Computed values

In experiments on FeB2 (P6/mmm) at ambient pressure, the volume is 8.12 Å³/atom (diffraction). We ran r2SCAN on FeB2 (Pnma) (under 20 GPa) and found that its cell volume per atom is 6.7 Å³ per atom. We ran PBEsol on MnGaGe (P4/nmm) and found that its frequency of the lowest Γ-point optical mode (negative values denote imaginary frequencies) is 100.1 cm^-1. We ran r2SCAN on Tb2C2Te (C2/c) (remark: without scattering by electrons; metallic, and in good metals electrons carry most of the heat; the lattice part leaves out scattering by electrons, so may be too high) and found that its phononic thermal conductivity κ_ph parallel to the crystallographic a axis at 300 K from the BTE at the r2SCAN level is 2.76 W m-1 K-1, its b-axis κ_l at T = 300 K obtained by solving the BTE with the r²SCAN functional is 1.87 W m-1 K-1, its κ_L along c at 300 K (r2SCAN-BTE) is 2.26 W m-1 K-1, its direction-averaged phonon thermal conductivity of the isotopically pure crystal at 300 K from the Boltzmann transport equation with r2SCAN is 2.36 W m-1 K-1 and its lattice thermal conductivity along the most conductive direction at 300 K (BTE, r2SCAN) is 2.91 W m-1 K-1. We ran r2SCAN on LaSc2MgPd4 (R-3m) and found that its imaginary dielectric function ε_2 (interband only) at 0.5 eV is 92, its imaginary dielectric function ε_2 (interband only) at 0.75 eV is 64, its imaginary dielectric function ε_2 (interband only) at 1 eV is 59, its imaginary dielectric function ε_2 (interband only) at 1.25 eV is 37, its imaginary dielectric function ε_2 (interband only) at 1.5 eV is 17 and its imaginary dielectric function ε_2 (interband only) at 2 eV is 7.3. When amorphous Ge20Sb38Se19Te23 is calculated with r²SCAN+rVV10 (remark: a learned potential made the glass; this method failed its lab check; its conductivities tend to be low), the vibrational thermal conductivity at 600 K in the Allen–Feldman model is 0.158 W m-1 K-1. When CsCaTiBr6 (C2) is calculated with r²SCAN+U+rVV10, the electron band mass is 16.00 m0. When Zn(N3)2 (P21/c) is calculated with r2SCAN, the high-frequency dielectric constant ε_∞ (r2SCAN) is 3.03. When ordered Mg0.2Cd0.8Se (I-4) is calculated with r²SCAN+SOC, the SO split-off energy is 0.36 eV, the valence-band spin splitting Δ_v is 0.00 meV and the spin splitting Δ_CB is 0.00 meV. When MgNiGeO4 (Imma) is calculated with r²SCAN+U, the electron DOS effective mass is 0.36 m0, the effective density of states for electrons at T = 300 K is 5.4e+18 per cm³, the CB1–CB2 separation within the CBM spin channel is 1.35 eV, the hole effective mass is 2.6 m0, the m_h* (DOS) is 6.5 m0 and the valence band effective density of states N_v at 300 K is 4.2e+20 per cm³. We ran r²SCAN+rVV10 on Ca(111) (Fm-3m)/Bi2O2S(021) (Pnnm) and found that its minimum atom–atom distance between film and substrate is 2.17 Å. We ran r2SCAN on Ca2Pt3AgSi4 (P-4m2) and found that its N(E_F) with SOC is 0.38 per eV per atom. We ran r2SCAN on Hf5Fe4Pd (P4/mmm) (remark: metallic, and in good metals electrons carry most of the heat) and found that its Pugh's ratio B/G is 2.25, its longitudinal sound velocity v_L is 4.40 km s⁻¹, its S-wave velocity V_S is 2.32 km s⁻¹, its average elastic wave velocity v_m is 2.60 km s⁻¹, its Debye temperature (Θ_D) is 306 K and its glass limit of κ_lat is 0.79 W m-1 K-1. We ran PBEsol on Rb2LiTlI4 (P2/m) and found that its ε_∞ (isotropic average) is 3.807 and its mean long-wavelength refractive index is 1.951. We ran r2SCAN on GaPSeS3 (P1) and found that its refractive index for light polarized at θ = 65° from z and φ = −105° from x is 2.308, its refractive index for light polarized at θ = 78° from z and φ = 159° from x is 2.317 and its refractive index for light polarized at θ = 28° from z and φ = 45° from x is 2.387. When C4H12BrN (P4/nmm) is calculated with r²SCAN+SOC, the valence-band spin splitting Δ_v is 0.00 meV, the coefficient α of the SOC-induced valence-band spin splitting is 0.00 eV Å, the spin splitting Δ_CB is 0.00 meV and the spin-splitting parameter α of the conduction band is 0.00 eV Å. When C14H10N8S2 (P-1) is calculated with r²SCAN+rVV10, the energy above hull (E_hull) is 326 meV atom⁻¹, the energy of cohesion is 5.01 eV atom⁻¹ and the crystal density is 1.62 g/cm^3. When InTiSnCl6 (C2) is calculated with r²SCAN+U+rVV10, the E_form is -1.40 eV atom⁻¹. We ran learned potential, on a structure that it relaxed and DFT didn't on the (001) surface of LiAg3O4 (P2/m) (slab: large) and found that its E_ads(O) from an ML potential on its own relaxed geometry without DFT relaxation is 3.71 eV, its E_ads(Cl) from an ML potential on its own relaxed geometry without DFT relaxation is 0.23 eV and its adsorption energy of O relative to that of Cl from a machine-learned potential, on a structure relaxed with that potential rather than DFT is 3.48 eV. When CrSn(BO3)2 (P-1) is calculated with HSE06, the magnitude of the largest Cr magnetic moment within atomic spheres is 3.22 μB. We ran HISS on a neutral Al-site vacancy (next to 4 Sb) in ordered AlP0.2Sb0.8 (I-4) (cell size N_atoms = 40) and found that its calculated largest eigenvalue gap in the neighborhood of the Fermi level is 1.035 eV and its largest on-site spin moment is 0.273 μB. We ran r2SCAN on A15 Nb3In (211) (outermost layer Nb, subsurface NbIn) and found that its Δz of surface Nb (positive away from the slab center) is -0.33 Å. We ran PBEsol on AgAlTe2 (R-3m) (remark: without LO-TO splitting) and found that its top zone-centre optical mode is 269 cm^-1. We ran r2SCAN on ThFe4Ni8 (I4/mmm) and found that its modulus of rigidity (G) is 89 GPa and its modulus of elasticity in tension is 229 GPa. We ran r²SCAN+rVV10 on RbMgCl3 (P63/mmc) and found that its Pugh's ratio B/G is 1.72, its longitudinal sound velocity v_L is 4.26 km s⁻¹, its S-wave velocity V_S is 2.44 km s⁻¹, its average elastic wave velocity v_m is 2.71 km s⁻¹, its Debye temperature (Θ_D) is 275 K and its glass limit of κ_lat is 0.59 W m-1 K-1. When ZrCrGe2 (Pbam) is calculated with r2SCAN, the calculated VBM–CBM gap is 0.00 eV. We ran r²SCAN+SOC on CuCo5Se8 (F-43m) and found that its spin part of the magnetisation is 0.10 T. When FrLuO2 (P63/mmc) is calculated with r2SCAN, the average Bader volume per Fr atom is 29.7 Å3, the average Bader volume per Lu atom is 12.7 Å3 and the average Bader volume per O atom is 15.7 Å3. When RhBO3 (R-3c) is calculated with GW (G₀W₀@r²SCAN), the calculated VBM–CBM gap is 2.79 eV. When Rb2Na(CO3)2 (R-3m) is calculated with r2SCAN, the cell volume per atom is 14.7 Å³ per atom. When FeZn (P4/mmm) is calculated with r2SCAN, the E_form is -0.01 eV atom⁻¹. We ran r2SCAN on Sc2Rh3In2 (R-3m) and found that its imaginary dielectric function ε_2 (interband only) at 0.5 eV is 40, its imaginary dielectric function ε_2 (interband only) at 0.75 eV is 35, its imaginary dielectric function ε_2 (interband only) at 1 eV is 34, its imaginary dielectric function ε_2 (interband only) at 1.25 eV is 21, its imaginary dielectric function ε_2 (interband only) at 1.5 eV is 20 and its imaginary dielectric function ε_2 (interband only) at 2 eV is 15. When AgCu2SbS4 (I-42m) is calculated with the study of doping limits (r²SCAN, against HSE06's band edges), the n-type doping limit below the CBM is 0.03 eV, the p-type Fermi level limit above E_v is -0.72 eV and the lower of the n-type and p-type doping limits is -0.72 eV.